DFT results

Q: What does r²SCAN+rVV10 give for Mg2GeO4 [Fd-3m]?
A: The atomic volume is 10 Å³/atom.
Experiment gives it a volume of 10.01 Å³/atom (diffraction).

Task: estimate the DFT-r2SCAN result for Sn2Al2S5 [Pna2_1].
Answer: largest linear electro-optic coefficient 11.9 pm/V, (n³r)_max 235 pm/V and maximum n³r/ε with ε along the applied field 10.7 pm/V

Q: What does CHGNet 0.3.0 (machine-learned potential) give for MnZrF6 [R-3] (remark: without LO-TO splitting)?
A: The highest Γ-point phonon frequency is 616 cm-1.

Task: estimate the DFT-r2SCAN result for PdCa2O4 [Pbam].
Answer: EFG Vzz (Ca) 4.27 ×10²¹ V/m², asymmetry parameter of the electric field gradient at Ca 0.78, magnitude of the Ca quadrupole coupling constant 4.21 MHz and maximum calcium nuclear quadrupole resonance (NQR) frequency 0.843 MHz

Task: estimate the DFT-r2SCAN result for In2PdLa [Cmcm].
Answer: average La Bader charge 1.42 e, average Pd Bader charge -1.10 e and average In Bader charge -0.16 e

Task: estimate the DFT-r2SCAN result for Rh2Ti2La [I4/mmm].
Answer: ratio of absorption cross-section to particle volume for a small sphere suspended in water at wavelengths of 400 to 700 nm 14 μm²/μm³ and ratio of absorption cross-section to particle volume for a small sphere suspended in water at wavelengths of 700 to 1350 nm 5.1 μm²/μm³

Q: What does DFT-r2SCAN give for the (100) surface of MoAl [P4/nmm] (6.4 Å film)?
A: The E_vac − EF is 4.0 eV.

Q: What does r²SCAN+U give for hexagonal perovskite rubidium nickel chloride?
A: The hole effective mass in the ab plane is 4.1 m_e and the hole mass parallel to the c-axis is 5.5 m_e.

Q: What does DFT-HSE06 give for the point defect C(O) (site 4 of 5) in indium vanadate-I (1 out of 16)?
A: The substitutional energy is 7.4 eV.

Q: What does DFT-r2SCAN give for Pt2AuAl2 [P4/mbm]?
A: The number of electrons in occupied 5d states per Pt atom is 9.1, the barycentre of the filled part of the Pt 5d band referenced to the Fermi energy is -4.36 eV, the number of electrons in occupied 5d states per Au atom is 9.7, the barycentre of the filled part of the Au 5d band referenced to the Fermi energy is -4.70 eV, the number of electrons in occupied 3p states per Al atom is 2.3 and the barycentre of the filled part of the Al 3p band referenced to the Fermi energy is -4.76 eV.

Task: estimate the DFT-r2SCAN result for Rh6MnTa [P4/mmm].
Answer: NN Mn–Rh separation 2.71 Å, minimum Rh–Rh interatomic distance 2.71 Å and NN Ta–Rh separation 2.72 Å

Task: estimate the DFT-r2SCAN result for V3TiO [P4/nmm].
Answer: net magnetic moment μ 0.0 Bohr magnetons per atom

Q: What does DFT-HSE06 give for P on C's site next to Si on C's site in C [Fd-3m] (remark: the host may rearrange around P_C–Si_C(-3))?
A: The complex binding energy for (P(C)–Si(C))^3- formed from P(C)^0 + Si(C)^0 + 3 e⁻ (energy cost of separating the pair) is -0.61 eV.

Task: estimate the DFT-HSE06 result for ZnPt5P [P4/mmm] (external pressure of 10 GPa).
Answer: calculated bandgap energy 0.0 eV

Task: estimate the DFT-r2SCAN result for V2Zn4O9 [P2_1].
Answer: band gap pressure coefficient -25.3 meV/GPa, calculated band gap volume deformation potential 2.75 eV, calculated volume deformation potential of the minimum direct band gap 2.84 eV and bulk modulus under hydrostatic loading 109 GPa

Task: estimate the DFT-r2SCAN result for HfAlSi [Cmcm].
Answer: calculated bandgap energy 0.0 eV

Task: estimate the r²SCAN+rVV10 result for an electron trapped by its own lattice distortion in MgCa2As2 [Cmc2_1] (remark: no self-trapped carrier was found).
Answer: stabilisation energy of the self-trapped state 0.00 eV

Q: What does r²SCAN with HSE06 band edges give for Lu on Sr's site in SrLu2O4 [Pnma] (in the growth that favours it most) (remark: further charges may be stable)?
A: The defect formation energy with EF halfway between the VBM and CBM is -0.41 eV.

Task: estimate the r²SCAN+rVV10 result for InB4P3Sb2 [R3m].
Answer: ΔHf 0.1 eV/atom

Task: estimate the r²SCAN+rVV10 result for Ta2ZrS6 [P-31m].
Answer: ΔHf -1.4 eV/atom

Task: estimate the DFT-HSE06 result for TlCu2MnS4 [I-42m].
Answer: calculated spin-resolved band gap (one channel) 1.55 eV

Task: estimate the r²SCAN+rVV10 result for Sr3InAs3 [Cmce].
Answer: E_hull 46 meV/atom, cohesive energy (E_coh) 3.70 eV/atom and volumetric mass density 4.73 g/cm^3

Task: estimate the DFT-HSE06 result for K2PmHoTe4 [P2/m] (remark: 4f levels left out).
Answer: calculated bandgap energy 1.9 eV

Task: estimate the DFT-r2SCAN result for Rh3Ti2Sc [P4/mmm].
Answer: orbital-resolved DOS at EF for Sc 3d (eV⁻¹ per Sc atom) 0.57, orbital-resolved DOS at EF for Ti 3d (eV⁻¹ per Ti atom) 1.15 and orbital-resolved DOS at EF for Rh 4d (eV⁻¹ per Rh atom) 0.53

Q: What does DFT-r2SCAN give for Au2LaAs2 [Cmcm]?
A: The barycentre of the filled part of the As 4s band referenced to the Fermi energy is -10.70 eV, the number of electrons in occupied 4p states per As atom is 3.6 and the barycentre of the filled part of the As 4p band referenced to the Fermi energy is -2.77 eV.

Task: estimate the r²SCAN+U result for NiSr2TeO6 [I4/m].
Answer: number of electrons in occupied 2p states per O atom 5.2 and centroid of the occupied O 2p PDOS (E_VBM = 0) -2.08 eV

Task: estimate the r²SCAN shifted to the HSE06 gap result for MgAgLiCl4 [Imma].
Answer: n(0) 1.74, ion-clamped dielectric constant 3.02, 589 nm refractive index 1.76, long-wavelength Δn 0.016, double refraction for 589 nm light 0.017 and constringence 43

Task: estimate the DFT-HSE06 result for a (111)-cut slab of Ru3V (≈9 Å thick, Ru → Ni substitution at the outermost Ru sites).
Answer: mean density of states in a window of roughly ±0.2 eV centred on EF 0.639 states/eV per atom

Q: What does r²SCAN+rVV10 give for SnP2Se6 [R3] (T = 600 K)?
A: The median group velocity vg of the heat carriers in the direction of maximum thermal conductivity is 1.6 km s⁻¹ and the median heat-carrier lifetime in the most thermally conductive direction is 9.4 ps.

Task: estimate the DFT-r2SCAN result for the (010) HgCu2SiTeS3 surface [Cm].
Answer: specific surface energy 0.4 J/m^2

Task: estimate the DFT-r2SCAN result for SnSrBa [P-62m].
Answer: N(EF) including spin-orbit coupling 0.016 per eV per atom

Q: What does DFT (LDA) give for Cu3O [P6_322]?
A: The ΔHf is -0.2 eV/atom.